{"compound": "RbAgCrO4", "space_group": "#159", "method": "DFT-r2SCAN", "electron density of states mass [m_e]": 26, "effective density of conduction states at 300 K [per cm³]": 3.3e+21, "distance to the next conduction band [eV]": 0.00, "hole mass [m_e]": 5.0, "hole density of states mass [m_e]": 23, "effective density of valence states at 300 K [per cm³]": 2.7e+21}
{"compound": "Mn2CoSn", "space_group": "#44", "method": "DFT-r2SCAN", "largest atomic moment [μB]": 3.71, "magnetisation [T]": 0.00, "size of the spin polarisation at Fermi level [%]": 0.00, "observed": "Mn2CoSn (F-43m): saturation moment per atom = 0.745 μB (polycrystal, 5 K, SQUID)"}
{"compound": "FeAsP", "space_group": "#31", "method": "DFT-r2SCAN", "field gradient Vzz (P) [×10²¹ V/m²]": -8.40, "field gradient's asymmetry (P)": 0.36}
{"compound": "Im-3m Na(111) on Fm-3m NiSi2(111)", "method": "r2SCAN+rVV10", "work of separation [J/m²]": 1.36, "shortest distance across [Å]": 2.88, "contact potential [eV]": -2.01}
{"compound": "FePdSbO5", "space_group": "#2", "method": "r2SCAN+U+rVV10", "density [g/cm³]": 6.66, "energy above competing phases [meV/atom]": 40, "states at Fermi level [per eV per atom]": 0.06}
{"compound": "ScMgAg4", "space_group": "#65", "method": "DFT-r2SCAN", "electrons per atom (filled shells, Sc 3d)": 2.0, "band centre from the Fermi level (filled shells, Sc 3d) [eV]": -1.83, "electrons per atom (filled shells, Ag 4d)": 9.8, "band centre from the Fermi level (filled shells, Ag 4d) [eV]": -5.09}
{"compound": "Ca2Ru2Rh3B4", "space_group": "Fmmm", "method": "DFT-r2SCAN", "field gradient Vzz (Ca) [×10²¹ V/m²]": -3.48, "field gradient's asymmetry (Ca)": 0.66, "quadrupole coupling size (Ca) [MHz]": 3.43, "highest NQR line (Ca) [MHz]": 0.701, "field gradient Vzz (Ru) [×10²¹ V/m²]": 13.2, "field gradient's asymmetry (Ru)": 0.44}
{"compound": "Na4CdOF4", "space_group": "#123", "method": "DFT-r2SCAN", "formation energy [eV per atom]": -2.58}
{"compound": "LaMg2ZnP3", "space_group": "#194", "system": "(10-12) face, terminated by a half-occupied layer of P over Mg", "method": "DFT-r2SCAN", "empty surface states below conduction bottom [eV]": 0.20, "tensile surface stress averaged over directions [N/m]": -0.3}
{"compound": "Ag3AuO2", "space_group": "#166", "method": "DFT-r2SCAN", "strongest infrared line [cm-1]": 551, "strongest infrared line's intensity [km/mol]": 711, "total infrared intensity [km/mol]": 1252, "highest polar longitudinal frequency [cm-1]": 591}
{"compound": "FeNiCuGe2", "space_group": "#51", "method": "DFT-r2SCAN", "plasma frequency [eV]": 2.44, "rms Fermi velocity [×10⁵ m/s]": 2.77, "resistivity times mean free path [×10⁻¹⁶ Ω m²]": 24.8, "lowest plasma frequency [eV]": 2.10, "highest plasma frequency [eV]": 2.99, "resistivity times mean free path along best axis [×10⁻¹⁶ Ω m²]": 16.2}
{"compound": "Cd2HgSnTe4", "space_group": "#1", "method": "PET-OMat-S (machine-learned potential)", "remark": "without LO-TO splitting", "highest zone-center phonon frequency [cm⁻¹]": 142}